HSE gives KCrP2Se5S2 (C2) a calculated VBM–CBM gap of 2.5 eV.
r2SCAN+rVV10 predicts that Tl3AgU2Se6 (C2/m) has a calculated band gap in the semiconducting spin channel of 1.90 eV.
r²SCAN predicts that Li2Ca4Si4O13 (P-1) has an elastic constant C44 of 40.7 GPa, an elastic constant C55 of 41.5 GPa, an elastic constant C66 of 63.7 GPa, an elastic constant C14 of -7.2 GPa, an elastic constant C15 of 4.3 GPa and an elastic constant C16 of -0.6 GPa.
r²SCAN gives Pt2Sn3 (P63/mmc) a Re εr at 633 nm wavelength of -2.3 and an imaginary dielectric function ε2(633 nm) of 23.
r2SCAN+rVV10 predicts that the (110) surface of Cu4AlTe5 (I-4) has a surface energy of 0.5 J/m2.
r2SCAN+rVV10 with HSE06 band edges gives the P21/m ZrSe3 (001)/Ia-3 Gd2O3 (110) heterojunction (remark: 4f levels left out) a valence band step from Gd2O3 to ZrSe3 of 0.363 eV and a conduction band step from Gd2O3 to ZrSe3 of -4.08 eV.
SevenNet-0 (machine-learned potential) predicts that Y2Ir2Zn (Immm) has a formation energy of -0.8 eV atom⁻¹.
r2SCAN+DMFT at 600 K with no U on the anions predicts that K2V3O8 fresnoite has a threshold energy hν for an absorption coefficient of 5 per μm (insulator, DMFT) of 1.5 eV, a DMFT solar absorptance of a 200 nm film of 38.5 %, a DMFT absorption coefficient at 633 nm of 5.6 per μm, a DMFT reflectance at 633 nm of 12 % and a calculated paramagnetic bandgap Eg in the dynamical mean-field theory optics calculation of 1.2 eV. When it is measured, the optical gap is 0.5 eV (in the basal plane, ab-plane reflectance with Kramers-Kronig analysis).
r2SCAN+rVV10 with HSE06 band edges gives Ba_In in zinc-blende InP (F-43m) a 0–0 transition energy for hole capture starting from charge state -1 of 0.80 eV and a mean phonon energy ħω for hole capture at q = -1 of 17 meV.
r²SCAN predicts that Y3ZnAl3 (C2/m) (remark: metallic, and in good metals electrons carry most of the heat) has a B/G ratio of 1.48, a longitudinal speed of sound of 5.61 km s⁻¹, a S-wave velocity VS of 3.35 km s⁻¹, an average sound velocity of 3.70 km s⁻¹, a Debye temperature of 386 K and a theoretical minimum κL of 0.84 W/m·K.
r²SCAN predicts that K2U3Te4O18 (P-1) has an electron effective mass for density of states calculations of 19 m₀, a Nc at 300 K of 2.1e+21 cm⁻³, an energy separation to the next conduction band of 0.02 eV, a hole effective mass mp* of 4.5 m₀, a density-of-states mass md* for holes of 4.5 m₀ and an effective valence band density of states (300 K) of 2.4e+20 cm⁻³.
PET-OMat-S (machine-learned potential) predicts that Pb3O4 (Pbam) has a volume per atom of 18 Å3/atom. Experiment gives Pb3O4 (P42/mbc) a volume of 18.20 Å³/atom (293 K, diffraction).